{"formula": "YNbO4", "sg": "I41/amd", "xc": "DFT-HSE06", "theoretical bandgap energy [eV]": 5.8, "experiment": "YNbO4 (C2/c): band gap = 4.1 eV (powder, absorption edge and luminescence excitation)"}
{"formula": "gadolinium rubidium sodium sulfide (Gd3RbNa2S6)", "sg": "#12", "xc": "B1WC", "theoretical bandgap energy [eV]": 2.9}
{"formula": "W-Pt compound WPt2", "sg": "#71", "case": "(010) face, t_film = 3.9 Å", "xc": "DFT-HSE06", "theoretical bandgap energy [eV]": 0.0}
{"formula": "BaInGa2Ge", "sg": "C2", "case": "(100) surface, 4.8 Å film", "xc": "DFT-HSE06", "theoretical bandgap energy [eV]": 0.0}
{"formula": "platinum selenide (PtSe2)", "sg": "#166", "xc": "rev-vdW-DF2", "theoretical bandgap energy [eV]": 0.2, "experiment": "PtSe2 (1T, P-3m1): band gap = 0.62 eV (film, bilayer, scanning tunneling spectroscopy)"}
{"formula": "Hg3AsS4Cl", "sg": "#186", "case": "r²SCAN-relaxed geometry", "xc": "r2SCAN with spin-orbit coupling", "theoretical bandgap energy [eV]": 1.8, "experiment": "band gap = 2.41 eV (optical absorption)"}
{"formula": "Ge2Sb2Se5", "sg": "#164", "xc": "r2SCAN+rVV10", "theoretical bandgap energy [eV]": 0.3}
{"formula": "HgIn4P4Te", "sg": "#160", "xc": "AM05", "theoretical bandgap energy [eV]": 0.0}
{"formula": "GaAlSi2C2N2", "sg": "#6", "xc": "DFT-r2SCAN", "theoretical bandgap energy [eV]": 3.2}
{"formula": "Ti-Ni-Ag compound Ti2NiAg", "sg": "#99", "xc": "DFT-r2SCAN", "theoretical bandgap energy [eV]": 0.0}
{"formula": "PbBi2Se4", "sg": "R-3m", "xc": "HSE06+D3", "remark": "without spin-orbit coupling", "theoretical bandgap energy [eV]": 0.7, "experiment": "band gap = 0.32 eV"}
{"formula": "otavite (CdCO3)", "case": "3 GPa", "xc": "DFT-HSE06", "theoretical bandgap energy [eV]": 4.6}
{"formula": "neodymium titanium oxide (Nd2Ti2O7)", "sg": "#4", "xc": "DFT-r2SCAN", "remark": "4f levels left out", "theoretical bandgap energy [eV]": 3.4}
{"formula": "strontium copper oxide (Sr2Cu3O5)", "sg": "#65", "case": "+1% equibiaxial strain in (010)", "xc": "PBEsol+DMFT", "theoretical bandgap energy [eV]": 0.0}
{"formula": "calcium aluminum oxide (CaAl2O4)", "sg": "#11", "xc": "DFT-HSE06", "theoretical bandgap energy [eV]": 6.9}
{"formula": "TaSTe", "sg": "F-43m", "xc": "DFT-r2SCAN", "theoretical bandgap energy [eV]": 0.0}